DFT results

## spinel magnesium gallate (No. 227), free holes
r2SCAN+SOC results
Seebeck coefficient at 600 K (doping 1e+18 per cm³): 895 μV/K
Seebeck coefficient at 600 K (doping 1e+19 per cm³): 697 μV/K
Seebeck coefficient at 600 K (doping 1e+20 per cm³): 498 μV/K
Seebeck coefficient at 600 K (doping 1e+21 per cm³): 302 μV/K

## chalcopyrite magnesium germanium phosphide, point defect Ge_i, at the chemical potential limit most favorable to the defect
r2SCAN with HSE06 band edges results
formation energy with Fermi level at valence band top (charge +2): 1.34 eV
formation energy with Fermi level at valence band top (charge +1): 2.12 eV

## SrCaZnP2 (No. 36)
r2SCAN results
largest shear thickness coupling k2: 9.7 %
largest clamped film e31f: 0.91 C/m²
largest harvesting figure: 6.2 GPa

## LaFeN3 (No. 12)
r2SCAN results
mean Bader charge (La): 1.92 e
mean Bader charge (Fe): 0.76 e
mean Bader charge (N): -0.89 e

## (100) NaCl-type thorium monocarbide surface
r2SCAN results
remark: on (100), next to C and Th
barrier to splitting gaseous N2 in r2SCAN: 0.54 eV
energy of N2's fragments side by side in r2SCAN: -2.21 eV

## PuRu2SiC (Cmcm)
r2SCAN results
nearest neighbours (Ru–C): 1.88 Å
nearest neighbours (Ru–Si): 2.46 Å
nearest neighbours (Pu–C): 2.68 Å

## Na2SeI4 (No. 139)
r2SCAN results
remark: without LO-TO splitting
top optical phonon: 150 cm-1

## Nb(100)/ferroelectric orthorhombic HfO2(100) interface
r2SCAN+rVV10 results
shortest distance across: 2.05 Å
interface dipole: -0.205 eV

## Hf3Ge2 (P4/mbm), (201) surface
r2SCAN results
surface energy: 1.93 J/m2

## Ni2Cu3Bi (No. 129)
r2SCAN results
bulk modulus: 55 GPa

## W2SiO6 (P-1)
r2SCAN results
net moment: 0.00 μB/atom

## lucabindiite (KAs4O6Cl), electrons in the conduction band
HSE06+SOC results
highest power factor over relaxation time (with a coefficient of at least 100 microvolt per K, 300 K): 10 ×10¹⁰ W/(m K² s)

## Hf3CuN (No. 63)
r2SCAN results
density: 12.91 g/cm³
energy above competing phases: -40 meV/atom
cohesive energy: 6.56 eV/atom
states at Fermi level: 0.60 per eV per atom

## BeSO4 (I-4), holes
HSE06+SOC results
remark: The holes are so heavy that they may hop rather than move in bands, which the calculation assumes
highest power factor over relaxation time (300 K): 21 ×10¹⁰ W/(m K² s)
highest power factor over relaxation time (600 K): 18 ×10¹⁰ W/(m K² s)
highest power factor over relaxation time (900 K): 17 ×10¹⁰ W/(m K² s)

## TlNi2S2 (No. 139)
r2SCAN results
computed band gap: 0.00 eV
experimental value: band gap = 0 eV (ThCr2Si2-type tetragonal, metallic, no gap)

## Ta4InC2As (No. 187)
PET-OMat-S (machine-learned potential) results
bulk modulus: 180 GPa

## (110) Nb5Ir4Pd surface (No. 123), 8.0 Å thick film
LDA results
work function: 4.14 eV

## Y5Mg4Pt2 (No. 55)
r2SCAN results
mean Bader basin volume (Y): 20.4 Å³
mean Bader basin volume (Mg): 24.0 Å³
mean Bader basin volume (Pt): 39.3 Å³

## SrSbS2I (No. 11)
r2SCAN+rVV10 results
band centre from the valence band top (filled shells, I 5p): -1.57 eV

## BaS3(001) with a WSi2(001) overlayer
r2SCAN+rVV10 with HSE06 band edges results
remark: this method failed a lab check: a barrier's change between two metals on one substrate
electron barrier: 0.88 eV
hole barrier: 1.57 eV

## TlC3H2S (No. 2)
r2SCAN+SOC results
undoped Seebeck coefficient (best conducting, 900 K): -1009 μV/K
undoped Seebeck coefficient (second, 900 K): 611 μV/K
undoped Seebeck coefficient (third, 900 K): -316 μV/K

## Ra3Sc2AmO9 (No. 164)
r2SCAN results
other spins edge below the valence band top: 0.31 eV
other spins edge above the conduction band bottom: 1.53 eV

## KMgPuCl6 (P-31c)
r2SCAN+U results
energy above hull: 26 meV/atom
density: 3.16 g/cm³

## CsAgYBr5 (No. 15)
HSE06 results
computed least direct gap: 4.16 eV
computed band gap with spin-orbit coupling: 4.12 eV

## (211) GeTa8TeO25 surface (No. 82)
r2SCAN results
remark: may be polar
surface energy: 1.21 J/m2

## CsCl-type ScPt
r2SCAN results
bulk modulus: 151 GPa

## Zr12ZnIn3 (No. 123)
r2SCAN results
computed band gap: 0.00 eV

## Cs3TlCa2Br9 (No. 164)
r2SCAN+rVV10 results
computed least direct gap: 0.38 eV
computed band gap with spin-orbit coupling: 0.24 eV

## Li2PtH6 (Fm-3m), interstitial Pt
r2SCAN with HSE06 band edges results
remark: further charges may be stable
transition level above valence band (+4/+3): 1.41 eV
transition level below conduction band (+4/+3): 2.49 eV
transition level above valence band (+3/+2): 1.58 eV
transition level below conduction band (+3/+2): 2.32 eV
transition level above valence band (+2/+1): 1.87 eV
transition level below conduction band (+2/+1): 2.03 eV

## Au2HgSiS3Te (Cm)
HSE06 results
remark: without LO-TO splitting
top optical phonon: 524 cm-1

## YAgZnF6 (P-31c)
r2SCAN results
bulk over shear modulus: 3.64
longitudinal sound speed: 3.78 km/s
transverse sound speed: 1.70 km/s
mean sound speed: 1.91 km/s
Debye temperature: 231 K
minimum lattice thermal conductivity: 0.66 W/(m K)

## Mg9In2Ga (P4/mmm)
r2SCAN results
electrons per atom (filled shells, In 5s): 1.7
band centre from the Fermi level (filled shells, In 5s): -5.60 eV
electrons per atom (filled shells, In 5p): 3.5
band centre from the Fermi level (filled shells, In 5p): -2.50 eV
electrons per atom (filled shells, Ga 4s): 1.7
band centre from the Fermi level (filled shells, Ga 4s): -6.08 eV